Measured properties

- TiO2 (anatase, I41/amd, 12 atoms per cell, single crystal, diffraction): volume of the unit cell (measured) 135.9 Å³
- ErZnAsO (P4/nmm, Z = 2, single crystal, single-crystal X-ray diffraction): volume of the unit cell (measured) 136 Å³
- YP3O9 (P21/m, Z = 4, diffraction): volume of the unit cell (measured) 744.9 Å³
- PrMnSi2 (Cmcm, 16 atoms per cell, powder X-ray diffraction): volume of the unit cell (measured) 289.4 Å³
- BaMg2H8Os (P42/mmc, Z = 2, diffraction): volume of the unit cell (measured) 270.1 Å³
- Tl2PtCl6 (Fm-3m, 36 atoms per cell, diffraction): volume of the unit cell (measured) 928.3 Å³
- C3H5NCl (C2/c, 80 atoms per cell, 100 K, diffraction): volume of the unit cell (measured) 833.9 Å³
- CoO (rock-salt, Fm-3m, 8 atoms per cell): volume of the unit cell (measured) 77.25 Å³
- NdPO4 (hexagonal, P6222, Z = 3): volume of the unit cell (measured) 268.7 Å³
- YTe2 (Cu2Sb type, P4/nmm, Z = 2): volume of the unit cell (measured) 164.1 Å³
- Gd2TeO2 (I4/mmm, Z = 2, diffraction): volume of the unit cell (measured) 196.7 Å³
- Tm3Co29Si4B10 (P4/nmm, 92 atoms per cell, diffraction): volume of the unit cell (measured) 979.8 Å³
- LiMn4O8 (P213, 52 atoms per cell, 293 K, diffraction): volume of the unit cell (measured) 541.9 Å³
- CdAs (Pbca, Z = 8, powder, X-ray diffraction): volume of the unit cell (measured) 375.4 Å³
- Mg2Ge (antifluorite, Fm-3m, Z = 4, 298 K): volume of the unit cell (measured) 259.7 Å³
- Ta2ZnO6 (Pbcn, Z = 4, diffraction): volume of the unit cell (measured) 407.5 Å³
- VP2H4O9 (P4/ncc, Z = 4, diffraction): volume of the unit cell (measured) 638.4 Å³
- MnSb0.5Fe0.5O3 (alloy, melanostibite, ilmenite type, R-3, hexagonal axes, Z = 6, X-ray diffraction): volume of the unit cell (measured) 338.8 Å³
- NiAl (B2, Pm-3m, 2 atoms per cell): volume of the unit cell (measured) 23.91 Å³
- ScGa3 (Pm-3m, 4 atoms per cell, diffraction): volume of the unit cell (measured) 68.67 Å³